Simulation summary

CuScTe₂ (space group R3m, #160) by DFT (r2SCAN) → ΔEf -0.95 eV per atom
BaO₈P₂Sr₂ (space group R3m, #160) by DFT (r2SCAN) → ΔEf -3.14 eV per atom
BrI₂Li₆N (space group I4/m, #87) by DFT (r2SCAN) → ΔEf -1.09 eV per atom
Cu₂MgY₂ (space group P4/mbm, #127) by DFT (r2SCAN) → ΔEf -0.23 eV per atom
Al₂CNY₆ (space group Fm3̄m, #225) by DFT (r2SCAN) → ΔEf -0.81 eV per atom
CrK₂Se₃ (space group C2/c, #15) by r2SCAN+rVV10 → ΔEf -1.04 eV per atom
RhCu5 (space group Amm2) by LAK (remark: doubtful: it includes the strain energy of another functional's geometry) → ΔEf 0.05 eV per atom
L12 AuCu₃ by DFT (r2SCAN) → ΔEf -0.04 eV per atom; vs experiment: formation enthalpy = -29 kJ/mol (320 K)
C₃Hf₃N₂V₂ (space group I4/mmm, #139) by hybrid DFT (HSE06) → ΔEf -1.08 eV per atom
InPdPtTi (space group F4̄3m, #216) by r2SCAN+D3(BJ)-ATM+SOC → ΔEf -0.72 eV per atom
N₄NbO₂TaY₂ (space group Pm, #6) by MACE-MPA-0 (machine-learned potential) → ΔEf -1.93 eV per atom
AlPS₂Se₂ (space group C2, #5) by RPA@r2SCAN → ΔEf -0.64 eV per atom
CsErCdTe3 (space group Cmcm) by r2SCAN+rVV10 → ΔEf -1.29 eV per atom
As₆Ca₃Pa₂Pu (space group C2/m, #12) by r2SCAN+rVV10 → ΔEf -1.40 eV per atom
AgCo₂Cu₂Ni (space group Amm2, #38), 1/1 superlattice by PET-OMat-S (machine-learned potential) → ΔEf 0.26 eV per atom
SnTi₄Zn (space group Pmmn, #59) by DFT (r2SCAN) → ΔEf -0.21 eV per atom
Au₅Ca₆Zn (space group Immm, #71) by DFT (r2SCAN) → ΔEf -0.71 eV per atom
AmBS₃ (space group Pna2₁, #33) by DFT (r2SCAN) → ΔEf -1.23 eV per atom
F₆GaLiRb₂ (space group R3̄m, #166) by DFT (r2SCAN) → ΔEf -3.10 eV per atom
AuGeY (space group P6₃mc, #186) by DFT (r2SCAN) → ΔEf -0.92 eV per atom
BrI₂InSr (space group Cmcm, #63) by r2SCAN+rVV10 → ΔEf -1.48 eV per atom
NbSSe (space group P6̄m2, #187) by r2SCAN+rVV10 → ΔEf -1.11 eV per atom
Fe₂NiY (space group R3̄m, #166) by DFT (r2SCAN) → ΔEf -0.09 eV per atom
C₁₈H₁₀S₂ (space group P2₁/c, #14) by r2SCAN+rVV10 → ΔEf 0.04 eV per atom